Computed values

According to r2SCAN+rVV10 shifted to the HSE06 gap, AgRuF7 in #14 has a n (λ = 589 nm, E at 42° to c) of 1.81, a refractive index at 589 nm in a direction 19° from the a axis of 2.24 and a refractive index at 589 nm for light polarized along b of 2.56.
Measurements on MgF2 (P42/mnm) find a field gradient asymmetry of 0.32 (for Mg, at the Mg site, by nuclear magnetic resonance, on a powder) and a quadrupole coupling of 3.51 MHz (for Mg, for ²⁵Mg, by nuclear magnetic resonance, on a powder). At the r2SCAN level, MgF2 in Pbcn shows a Vzz at the Mg nucleus of -0.33 ×10²¹ V/m², an EFG asymmetry (Mg) of 0.09, a Mg quadrupolar coupling magnitude of 1.59 MHz, a highest Mg NQR frequency of 0.476 MHz, a Vzz at the F nucleus of -4.75 ×10²¹ V/m² and an EFG asymmetry (F) of 0.49.
According to r2SCAN, Ca2NbO3N in #36 (at a temperature of 300 K) has an ω at 50% κph accumulation of 68 cm-1 and an ω at 90% κph accumulation of 207 cm-1.
According to r2SCAN, BiCu7O12 in Im-3 has a maximum on-site magnetic moment of 0.76 Bohr magnetons, a saturation magnetisation μ_0M_s of 0.00 T and an energy gain of the FM state over the most stable alternative spin configuration of -104 meV per magnetic atom.
At the r2SCAN level, yttrium indate in #62 (-1.5% (001) biaxial strain) shows a softest optical mode frequency at q = 0 (negative if unstable) of 11.17 cm-1.
In the lab, GeSe2 (P21/c) shows a band gap of 2.5 eV (crystalline). At the HSE06 level, GeSe2 in C2221 shows a theoretical Eg (direct) of 2.179 eV.
At the r2SCAN level, the C 1s XPS peak of Al7C3N3 in #186 (reference: graphite, in space group 194) shows a Fermi-referenced EB of 281.58 eV, a ΔBE of -2.82 eV, a core-level binding energy shift due to initial-state effects of -2.13 eV and a relaxation contribution to the binding energy shift of -0.68 eV.
At the r2SCAN level, Bi5Cu2O12 in #12 shows a bulk modulus of 134 GPa.
According to r2SCAN+rVV10, C13H13N3O6 in P-1 has a conduction-band effective mass at 10° to the b direction of 3.5 m₀ and an electron effective mass at 12° from the a axis of 11 m₀.
According to r2SCAN, LaPtAg2 in #63 has a N(EF) with SOC of 0.40 per eV per atom.
According to HSE06, F-43m CuI(100) on I-42d CdSnAs2(100), fit 2 (remark: not checked against measurements) has a valence band discontinuity ΔEv (positive if higher in CuI) of -0.58 eV and a conduction band discontinuity ΔEc (positive if higher in CuI) of 1.78 eV.
At the r2SCAN level, Sr2Ag2Zn in #12 shows a DOS at EF of 0.46 per eV per atom.
At the HSE06 level, the neutral point defect Ag_Y in Y2AgGa9 in #123 (supercell size: 24 atoms) shows a density of states within about 0.4 eV of the Fermi energy of 0.300 states/eV per atom.
At the r2SCAN level, GdY3V4O16 in #21 (at a temperature of 600 K) shows an ω at 50% κph accumulation of 70 cm-1 and an ω at 90% κph accumulation of 305 cm-1.
According to r2SCAN+rVV10, La3GaN in #221 has a Vzz at the La nucleus of -28.4 ×10²¹ V/m², an EFG asymmetry (La) of 0.00, a La quadrupolar coupling magnitude of 142 MHz, a highest La NQR frequency of 30.3 MHz, a Vzz at the Ga nucleus of 0.00 ×10²¹ V/m² and a Vzz at the N nucleus of 0.00 ×10²¹ V/m².
According to PBEsol, the neutral point defect Fe_Be (12-fold site) in Be12Fe in #139 (supercell size: 52 atoms) has a density of states within about 0.4 eV of the Fermi energy of 0.241 states/eV per atom, a spin polarization P close to the Fermi level of -19.42 %, a total spin moment per cell of 2.059 Bohr magnetons and a largest on-site spin moment of 1.080 Bohr magnetons.
At the rVV10 level, FeI4 in #121 shows a volume per atom of 37.5 Å^3/atom.
According to r2SCAN, Ho2Co3Si5 in #15 has a bulk modulus of 151 GPa.
At the HSE06 + spin-orbit coupling level, p-type conduction in BaCaGeO4 in #11 shows a S (900 K, doping 1e+18 cm⁻³) of 769 μV/K, a S (900 K, doping 1e+19 cm⁻³) of 571 μV/K, a S (900 K, doping 1e+20 cm⁻³) of 372 μV/K and a S (900 K, doping 1e+21 cm⁻³) of 168 μV/K.
At the r2SCAN+rVV10 level, BiGaAl2S6 in C2/c shows an electron occupation of the 3p subshell per aluminum atom of 1.6, an electron occupation of the 3p subshell per sulfur atom of 4.7 and a S 3p-band center vs. VBM (occupied states) of -2.48 eV.
At the r2SCAN level, BaO3 in #41 shows an upper limit of the phonon spectrum of 916 cm-1, a centroid of the phonon DOS of 305 cm-1, a Debye temp. (from avg. phonon frequency) of 586 K, a largest frequency gap in the phonon band structure of 190 cm-1, a ZPVE of 56.8 meV atom⁻¹ and an isochoric specific heat capacity (298 K) of 0.434 J/(g K).
At the r2SCAN level, Sc2HfZn5 in #139 shows a L* value of 78, an a* (CIELAB colour) of 1, a CIELAB yellow-blue coordinate b* of 3 and a metric chroma C*ab of 3.
At the r2SCAN level, LaRu4Ge6 in #121 shows a ħω_p (intraband, unscreened) of 1.84 eV, a lowest plasmon excitation energy of 17.54 eV, a solar absorptance of an opaque sample of 53 %, a T_lum (film thickness 10 nm) of 22 %, a spectral width of the indefinite-permittivity range of 0.00 eV and a mean interband ε″ (800–2500 nm) of 18.
At the r2SCAN level, Cs2Sr2PuO6 in #12 shows a saturation magnetisation μ_0M_s of 0.099 T.